| Compound | Space group | System | Theory | Result | experimental value |
|---|---|---|---|---|---|
| NbBr2Cl2 | Immm | - | r²SCAN+D4 | crystal density 3.92 g cm⁻³; energy relative to competing phases -9 meV atom⁻¹ | - |
| Th₅IrTe₄ | C2/m | - | r²SCAN+rVV10 | crystal density 10.06 g cm⁻³; atomisation energy per atom 6.18 eV atom⁻¹; density of states at the Fermi level 0.80 per eV per atom | - |
| Ba₂CdAs₂ | Cmc2₁ | - | DFT (r2SCAN) | crystal density 5.42 g cm⁻³; energy relative to competing phases -70 meV atom⁻¹; atomisation energy per atom 3.34 eV atom⁻¹ | - |
| potassium metatantalate (KTaO₃) | Pm-3m | at p = 10 GPa | LAK | mean atomic volume 12.4 Å^3/atom | KTaO3 (Pm-3m) at ambient pressure: volume 12.69 Å³/atom (298 K, diffraction) |